{"compound": "VMnFe", "space_group": "P4/nmm", "method": "PBEsol+DMFT", "electronic heat capacity coefficient [mJ/(mol K²)]": 36.54}
{"compound": "RhPdZnSn", "space_group": "I-4m2, No. 119", "method": "r2SCAN", "hull distance [meV atom⁻¹]": 80, "cohesive energy [eV atom⁻¹]": 4.03, "density of states at the Fermi level [per eV per atom]": 0.38, "band value of the electronic specific heat coefficient [mJ/(mol K²)]": 3.56, "D_calc [g/cm3]": 10.6, "spin-orbit-corrected formation energy per atom [eV atom⁻¹]": -0.462}
{"compound": "RhAuSn₂", "space_group": "P-3m1, No. 164", "method": "r2SCAN", "hull distance [meV atom⁻¹]": 0.0, "cohesive energy [eV atom⁻¹]": 4.18, "density of states at the Fermi level [per eV per atom]": 0.40, "band value of the electronic specific heat coefficient [mJ/(mol K²)]": 3.76, "D_calc [g/cm3]": 10.8, "spin-orbit-corrected formation energy per atom [eV atom⁻¹]": -0.340}
{"compound": "W₂Ru₇Co₃", "space_group": "Pm, No. 6", "method": "PBEsol+DMFT", "electronic heat capacity coefficient [mJ/(mol K²)]": 30.49}
{"compound": "TiNbIr₂", "space_group": "P4/mmm, No. 123", "method": "r2SCAN", "hull distance [meV atom⁻¹]": 0.0, "cohesive energy [eV atom⁻¹]": 7.14, "density of states at the Fermi level [per eV per atom]": 0.30, "band value of the electronic specific heat coefficient [mJ/(mol K²)]": 2.88, "D_calc [g/cm3]": 14.19, "spin-orbit-corrected formation energy per atom [eV atom⁻¹]": -0.794}
{"compound": "YCoGe", "space_group": "P4/nmm, No. 129", "expt.": "YCoGe (Pnma): Sommerfeld coefficient = 6.6 mJ/(mol K²) (below 10 K, from the specific heat, on a single crystal)", "method": "PBEsol+DMFT", "electronic heat capacity coefficient [mJ/(mol K²)]": 7.947}
{"compound": "amorphous Fe74.8B18Co5Nb2Ag0.2", "method": "r2SCAN", "remark": "a learned potential made the glass", "vibrational entropy at 300 K [k_B per atom]": 3.04, "E_ZPE [meV atom⁻¹]": 47.2}
{"compound": "La2Ru3Pt", "space_group": "R-3m", "method": "PBEsol+DMFT", "electronic heat capacity coefficient [mJ/(mol K²)]": 10.818}
{"compound": "MgCuSn₂As₄", "space_group": "I-4, No. 82", "method": "r2SCAN+rVV10", "hull distance [meV atom⁻¹]": 63, "cohesive energy [eV atom⁻¹]": 3.32, "density of states at the Fermi level [per eV per atom]": 0.43, "band value of the electronic specific heat coefficient [mJ/(mol K²)]": 8.08, "D_calc [g/cm3]": 5.10, "spin-orbit-corrected formation energy per atom [eV atom⁻¹]": -0.175}
{"compound": "LaCo₃B₂", "space_group": "P6/mmm, No. 191", "method": "PBEsol+DMFT", "electronic heat capacity coefficient [mJ/(mol K²)]": 10.260}
{"compound": "ScHfCuZn", "space_group": "F-43m, No. 216", "method": "r2SCAN", "hull distance [meV atom⁻¹]": 88, "cohesive energy [eV atom⁻¹]": 4.14, "density of states at the Fermi level [per eV per atom]": 0.89, "band value of the electronic specific heat coefficient [mJ/(mol K²)]": 8.40, "D_calc [g/cm3]": 8.39, "spin-orbit-corrected formation energy per atom [eV atom⁻¹]": -0.203}
{"compound": "MnMo₂O₈", "space_group": "P-1, No. 2", "method": "r2SCAN+U+rVV10", "50 K vibrational entropy [J/(mol K)]": 13, "100 K vibrational entropy [J/(mol K)]": 46, "200 K vibrational entropy [J/(mol K)]": 123, "298 K vibrational entropy [J/(mol K)]": 191, "600 K vibrational entropy [J/(mol K)]": 348, "1000 K vibrational entropy [J/(mol K)]": 478}
{"compound": "Sc₆TiRh₅", "space_group": "Cmmm, No. 65", "method": "r2SCAN", "hull distance [meV atom⁻¹]": 66, "cohesive energy [eV atom⁻¹]": 5.51, "density of states at the Fermi level [per eV per atom]": 0.37, "band value of the electronic specific heat coefficient [mJ/(mol K²)]": 10.6, "D_calc [g/cm3]": 6.73}
{"compound": "La₂Pt₄AgGa₃", "space_group": "P-4m2, No. 115", "method": "r2SCAN", "hull distance [meV atom⁻¹]": 33, "cohesive energy [eV atom⁻¹]": 5.15, "density of states at the Fermi level [per eV per atom]": 0.39, "band value of the electronic specific heat coefficient [mJ/(mol K²)]": 9.1, "D_calc [g/cm3]": 11.57, "spin-orbit-corrected formation energy per atom [eV atom⁻¹]": -0.932}
{"compound": "La2MgCu2", "space_group": "P4/mbm", "method": "r2SCAN", "hull distance [meV atom⁻¹]": 0.0, "cohesive energy [eV atom⁻¹]": 3.65, "density of states at the Fermi level [per eV per atom]": 0.92, "band value of the electronic specific heat coefficient [mJ/(mol K²)]": 10.90, "D_calc [g/cm3]": 5.78}
{"compound": "CoTeI", "space_group": "Pmmn, No. 59", "system": "at a pressure of 2 GPa", "method": "PBEsol+DMFT", "electronic heat capacity coefficient [mJ/(mol K²)]": 3.930}